Calculated properties

Compound; Space group; Case; Method; Result; experimental value
LiMgTl; P6_3/mmc, No. 194; -; r2SCAN; "convex hull distance ΔE_hull 0.0 meV/atom; cohesive energy 2.00 eV per atom; DOS at EF 0.31 per eV per atom; γ_band 2.19 mJ/(mol K²); theoretical density 6.35 g/cm³; spin-orbit-corrected formation energy per atom -0.246 eV per atom"; -
Ca4Ga3Ge; Pmm2; -; r2SCAN; "convex hull distance ΔE_hull 22 meV/atom; cohesive energy 3.20 eV per atom; DOS at EF 0.50 per eV per atom; γ_band 9.36 mJ/(mol K²); theoretical density 3.55 g/cm³"; -
MnCrF5; C2/c, No. 15; -; r2SCAN+U; "molar heat capacity at constant volume at 50 K 28.7 J/(mol K); molar heat capacity at constant volume at 100 K 72.8 J/(mol K); molar heat capacity at constant volume at 200 K 122.5 J/(mol K); molar heat capacity at constant volume at 298 K 144.9 J/(mol K); molar heat capacity at constant volume at 600 K 165.9 J/(mol K); molar heat capacity at constant volume at 1000 K 171.5 J/(mol K)"; -
Sc4BiS2; Cmcm, No. 63; -; r2SCAN; "molar heat capacity at constant volume at 50 K 41.3 J/(mol K); molar heat capacity at constant volume at 100 K 94.5 J/(mol K); molar heat capacity at constant volume at 200 K 143.5 J/(mol K); molar heat capacity at constant volume at 298 K 158.9 J/(mol K); molar heat capacity at constant volume at 600 K 170.1 J/(mol K); molar heat capacity at constant volume at 1000 K 172.9 J/(mol K)"; -
AuZn5; P-62m; -; r2SCAN; "convex hull distance ΔE_hull 1 meV/atom; cohesive energy 1.92 eV per atom; DOS at EF 0.15 per eV per atom; γ_band 2.10 mJ/(mol K²); theoretical density 9.99 g/cm³; spin-orbit-corrected formation energy per atom -0.127 eV per atom"; -
PrBi2O4Br; P4/mmm, No. 123; -; r2SCAN; "vibrational entropy at 50 K 31.2 J/(mol K); vibrational entropy at 100 K 83.2 J/(mol K); vibrational entropy at 200 K 169.6 J/(mol K); vibrational entropy at 298 K 234.4 J/(mol K); vibrational entropy at 600 K 363.2 J/(mol K); vibrational entropy at 1000 K 462.4 J/(mol K)"; -
Ta2Mo; P4/mmm, No. 123; -; PBEsol+DMFT; electronic specific heat coefficient 6.834 mJ/(mol K²); -
cotunnite-type lead bromide (PbBr2); -; -; PBEsol; "lowest zone-centre optic mode frequency (negative when imaginary) 16.22 1/cm; direction-averaged CLTE at room temperature 27.04 ×10⁻⁶ K⁻¹; Grüneisen γ(300 K) 1.327; isobaric heat capacity at room temperature 76.14 J/(mol K); entropy at 298.15 K 156.51 J/(mol K)"; heat capacity 80.12 J/(mol K) (298 K), standard entropy 161.5 J/(mol K) (298.15 K, evaluated compilation)
Bi2Sb2Te3; R-3m, No. 166; -; r2SCAN+rVV10, quasi-harmonic to first order, at constant pressure, with the electrons' part, if any; heat capacity at constant pressure at room temperature (r2SCAN) 175.0 J/(mol K); -
delafossite AgAlO2; R-3m; -; PBEsol; entropy at 298.15 K 70.92 J/(mol K); -
CaCo2Si2; I4/mmm, No. 139; -; PBEsol+DMFT; electronic specific heat coefficient 5.535 mJ/(mol K²); -
Li2Ti3S6; C2/m; -; r2SCAN; "convex hull distance ΔE_hull 2 meV/atom; cohesive energy 4.79 eV per atom; DOS at EF 0.44 per eV per atom; γ_band 11.3 mJ/(mol K²); theoretical density 3.02 g/cm³"; -
Ca2RuGa3; P6_3/mmc, No. 194; -; r2SCAN; "convex hull distance ΔE_hull 0.0 meV/atom; cohesive energy 3.68 eV per atom; DOS at EF 0.54 per eV per atom; γ_band 7.56 mJ/(mol K²); theoretical density 5.64 g/cm³"; -
ordered Mg0.625Zn0.375; P6_3/mcm, No. 193; -; r2SCAN; "convex hull distance ΔE_hull 31 meV/atom; cohesive energy 1.68 eV per atom; DOS at EF 0.25 per eV per atom; γ_band 0.58 mJ/(mol K²); theoretical density 3.44 g/cm³"; -
PdIrF6; R-3, No. 148; -; r2SCAN; "molar heat capacity at constant volume at 50 K 37.6 J/(mol K); molar heat capacity at constant volume at 100 K 84.8 J/(mol K); molar heat capacity at constant volume at 200 K 140.8 J/(mol K); molar heat capacity at constant volume at 298 K 166.4 J/(mol K); molar heat capacity at constant volume at 600 K 189.6 J/(mol K); molar heat capacity at constant volume at 1000 K 196.0 J/(mol K)"; -
MgPtMoO6; P-1; -; PET-MAD, harmonic, on a structure that the potential relaxed and DFT didn't; "upper-to-lower edge frequency ratio of the lowest phonon band gap (machine-learning potential, 1 if no gap) 1.03; zero-point energy from a machine-learned potential 74.6 meV/atom; vibrational entropy at 298 K from a machine-learning potential 152.1 J/(mol K)"; -
NiAg2CuO4; P2/m, No. 10; ε_biax = +0.5% in the (001) plane; PBEsol+DMFT; electronic specific heat coefficient 16.088 mJ/(mol K²); -
ScCoNiP2; I-4m2; -; r2SCAN; "convex hull distance ΔE_hull 35 meV/atom; cohesive energy 5.01 eV per atom; DOS at EF 0.43 per eV per atom; γ_band 5.05 mJ/(mol K²); theoretical density 5.83 g/cm³"; -
melilite-type Sr2ZnGe2O7; -; -; r2SCAN; "vibrational entropy at 50 K 26 J/(mol K); vibrational entropy at 100 K 84 J/(mol K); vibrational entropy at 200 K 192 J/(mol K); vibrational entropy at 298 K 276 J/(mol K); vibrational entropy at 600 K 456 J/(mol K); vibrational entropy at 1000 K 601 J/(mol K)"; -
Ce3Ru4Ge13; P4_2mc, No. 105; -; r2SCAN; "convex hull distance ΔE_hull 68 meV/atom; cohesive energy 4.82 eV per atom; DOS at EF 0.49 per eV per atom; γ_band 23.0 mJ/(mol K²); theoretical density 7.94 g/cm³"; -
BaNiCuAs2; I-4m2, No. 119; -; r2SCAN; "convex hull distance ΔE_hull 21 meV/atom; cohesive energy 3.93 eV per atom; DOS at EF 0.57 per eV per atom; γ_band 6.70 mJ/(mol K²); theoretical density 6.65 g/cm³"; -
BaSr3Ni4Si4; I4mm; -; PBEsol+DMFT; electronic specific heat coefficient 16.90 mJ/(mol K²); -
SrMg2Ag4Zn; R-3m, No. 166; -; r2SCAN; "convex hull distance ΔE_hull 96 meV/atom; cohesive energy 2.41 eV per atom; DOS at EF 0.34 per eV per atom; γ_band 6.32 mJ/(mol K²); theoretical density 6.15 g/cm³"; -
SrPdIn2; Cmcm; -; r2SCAN; "molar heat capacity at constant volume at 50 K 52.0 J/(mol K); molar heat capacity at constant volume at 100 K 82.8 J/(mol K); molar heat capacity at constant volume at 200 K 94.8 J/(mol K); molar heat capacity at constant volume at 298 K 97.6 J/(mol K); molar heat capacity at constant volume at 600 K 99.2 J/(mol K); molar heat capacity at constant volume at 1000 K 99.6 J/(mol K)"; -